With r²SCAN, we obtain for Ba₅Ti₂N₆ (P-1, no. 2) (absolute temperature 300 K) a κ_L ∥ a (within one 100 nm grain) of 0.99 W m⁻¹ K⁻¹, a κ_L along b in a single 100 nm grain of 1.1 W m⁻¹ K⁻¹ and a c-axis κ_ph within one 100 nm crystallite of 1.1 W m⁻¹ K⁻¹. Calculations on TaRu₂Ti (Fm-3m, no. 225) with r²SCAN yield a bulk elastic modulus of 251 GPa. Calculations on monoclinic Cu2GeS3 (Cc) with r²SCAN yield an electron DOS effective mass of 0.14 m_e, a conduction band effective density of states N_c at 300 K of 1.4e+18 cm^-3, an energy separation between the two lowest conduction bands of 0.61 eV, an effective mass of holes of 0.67 m_e, a density of states effective mass of holes of 1.6 m_e and a valence band effective density of states N_v at 300 K of 5e+19 cm^-3. Calculations on HfPdAgSn (F-43m, no. 216) with HISS yield a second-order elastic constant C44 of 69.49 GPa and an isotropic Poisson ratio (VRH) of 0.417. With r²SCAN, we obtain for LaMgGa₆ (Pmm2, no. 25) an imaginary dielectric function ε_2 (interband only) at 3 eV of 16 and an imaginary dielectric function ε_2 (interband only) at 5 eV of 5.0. With r2SCAN+rVV10, we obtain for Ca₅In₂Sb₆ (Pbam, no. 55) an average Ca Bader charge of 1.41 e, an average In Bader charge of 0.31 e and an average Sb Bader charge of -1.28 e. With r2SCAN+rVV10 with HSE06 band edges, we obtain for Cu(001) on LiGaO2(010) (β-NaFeO2 structure) an n-type Schottky barrier of 1.68 eV. With r2SCAN+rVV10 shifted to the HSE06 gap, we obtain for Pb2Cu2Cl7 (C2/m) a RI (long-wavelength limit) of 2.40, a high-frequency dielectric constant of 5.77, a Δn (long-wavelength limit) of 0.940, a Δn(589 nm) of 1.962 and a threshold energy for direct absorption of 1 per micrometer of 1.11 eV. Calculations on Zr₅Pd (P4/mmm, no. 123) with r²SCAN yield a V/N of 21.7 Å³ per atom. Measurements on unstrained SiSe2 (bulk chain structure of edge-sharing tetrahedra, Ibam) find a highest zone-centre phonon of 515 cm⁻¹ (Raman). Calculations on orthorhombic SiSe₂ (Ibam, no. 72) (+3% (001) biaxial strain) with LDA (remark: without LO-TO splitting) yield a highest phonon wavenumber at q = 0 (without LO–TO splitting) of 506 cm⁻¹. Calculations on Ca₂Au₃Al₂ (Cmcm, no. 63) with r²SCAN yield a formation enthalpy of -0.75 eV atom⁻¹. Calculations on La₂Sc₂Si₂N (I4/mmm, no. 139) with GGA-PBEsol (remark: without LO-TO splitting) yield a highest phonon wavenumber at q = 0 (without LO–TO splitting) of 469 cm⁻¹. Experiment gives Ta (Im-3m) a = 3.3 Å (cubic). Calculations on Ta (Im-3m) with BLYP yield an a of 3.353 Å. Calculations on aluminogermanate sodalite Li₄Al₃Ge₃O₁₂I with r²SCAN yield a mean on-site interatomic force constant (IFC) for Li of 53 N/m, a mean on-site interatomic force constant (IFC) for Al of 469 N/m, a mean on-site interatomic force constant (IFC) for Ge of 632 N/m, a mean on-site interatomic force constant (IFC) for O of 302 N/m and a mean on-site interatomic force constant (IFC) for I of 30 N/m. With r2SCAN with HSE06 band edges, we obtain for a V(Ba) center in BaCu₂SnS₄ (P3₁21, no. 152) (remark: further charges may be stable) a transition level ε(-1/-2) measured from the VBM of 0.24 eV and a transition level ε(-1/-2) measured down from the CBM of 1.36 eV. Calculations on MgNbRhIr (F-43m, no. 216) with r²SCAN yield a ratio of absorption cross-section to particle volume for a small sphere suspended in water at wavelengths of 400 to 700 nm of 9.1 μm²/μm³ and a ratio of absorption cross-section to particle volume for a small sphere suspended in water at wavelengths of 700 to 1350 nm of 5.9 μm²/μm³.